Laboratory data

| compound | unit-cell volume [Å³], measured |
|---|---|
| CoSe (freboldite, P63/mmc, Z = 2) | 59.59 |
| TaP (NbAs type, I41md, 8 atoms per cell) | 124.9 |
| RaF2 (fluorite type, Fm-3m, Z = 4) | 258.5 |
| La3InCoS7 (P63, 24 atoms per cell, X-ray diffraction) | 557.8 |
| TmH2ClO2 (Pnma, Z = 4, single crystal, 140 K, single-crystal X-ray diffraction) | 277.7 |
| NpMn2 (Fd-3m, 24 atoms per cell, diffraction) | 377.9 |
| B (orthorhombic gamma-B28, Pnnm, 28 atoms per cell, powder, X-ray diffraction) | 198.5 |
| LaAlO3 (Pm-3m, Z = 1, diffraction) | 55.56 |
| FeAs (Pnma, Z = 4, diffraction) | 110.5 |
| RbIO4 (I41/a, 24 atoms per cell, diffraction) | 457.1 |
| C4H7O2N3S (P2/c, Z = 4, 200 K, diffraction) | 648.5 |
| AgGaS2 (chalcopyrite, I-42d, Z = 4, 298 K) | 340.5 |
| PtPb (P63/mmc, Z = 2, diffraction) | 85.35 |
| TbFe2Al10 (Cmcm, Z = 4, 295 K, X-ray diffraction) | 819.9 |
| Y2Zn17 (R-3m, hexagonal axes, 57 atoms per cell, diffraction) | 916.1 |
| LaP3H18C3NClO13 (Cc, Z = 4, 150 K, diffraction) | 1569 |
| Eu7Cu44As23 (Fm-3m, 296 atoms per cell, 295 K, diffraction) | 4633 |
| MnB2 (P6/mmm, Z = 1, diffraction) | 23.78 |
| C10H5FNO (P-1, Z = 2, 293 K, diffraction) | 393.7 |
| Co(OH)2 (β, CdI2 type, P-3m1, Z = 1, X-ray diffraction) | 40.46 |
| Nb3Au (A15, Pm-3n, 8 atoms per cell) | 140.6 |
| SrAg4Sb2 (trigonal CaCu4P2-type, R-3m, hexagonal axes, Z = 3, hexagonal setting, X-ray diffraction) | 487.1 |
| Ba3Al3As5 (rhombohedral, R-3c, hexagonal axes, 198 atoms per cell, 200 K) | 5764 |
| YbCu (Pnma, 8 atoms per cell, diffraction) | 185.6 |
| Co (P63/mmc, 2 atoms per cell, diffraction) | 22.16 |
| (NH4)2NaCrF6 (Fm-3m, Z = 4, X-ray diffraction) | 602.8 |
| BaLuFeCuO5 (P4mm, Z = 1, diffraction) | 113.2 |
| ThO2 (fluorite, Fm-3m, Z = 4, powder, 293 K, X-ray diffraction) | 175.5 |
| CsCl (CsCl type, Pm-3m, Z = 1, form stable below 445 C) | 69.43 |
| Ba2Tl2CuO6 (Cmce, 44 atoms per cell, diffraction) | 698.3 |
| PbMoO4 (scheelite-type tetragonal, I41/a, 24 atoms per cell, single crystal, 293 K, single-crystal XRD) | 357.6 |
| UBi2 (Cu2Sb type, P4/nmm, Z = 2) | 177.1 |